| compound | symmetry | case | expt. | functional | remark | average volume per atom [Å³/atom] |
|---|---|---|---|---|---|---|
| tetragonal CuLiTe | P4/nmm | - | - | DFT (r2SCAN) | - | 20.5 |
| rhombohedral CdSbSe3 | R-3 | - | - | DFT (LDA) | - | 26.4 |
| monoclinic Al4Li9 | C2/m | - | volume 17.14 Å³/atom (diffraction) | DFT (r2SCAN) | - | 16.7 |
| trigonal C3N12Y8 | P-31m | - | - | hybrid DFT (HSE06) | - | 14.9 |
| orthorhombic Al9Ni2Y3 | Immm | - | - | DFT (r2SCAN) | - | 18.0 |
| orthorhombic Ni3SbSn2 | Cmcm | - | - | DFT (r2SCAN) | - | 17.0 |
| tetragonal AlMn | P4/mmm | - | - | mBEEF | doubtful | 13.9 |
| Sr4GeS5 | I4 | at 4 GPa | - | hybrid DFT (HSE06) | - | 24.7 |
| Hf4InGa | Cmmm | -1.2% uniaxial strain along [010] | - | PET-OMat-S (machine-learned potential) | - | 21.1 |
| tetragonal C2CoSc | P4/nmm | - | - | DFT (r2SCAN) | - | 10.0 |
| rhombohedral B12ClH12Rb3 | R-3m | - | - | DFT (r2SCAN) | - | 11.8 |
| orthorhombic F7GaRbSc | Amm2 | uniaxially strained by +2.4% along [001] | - | MACE-MPA-0 (machine-learned potential) | - | 14.3 |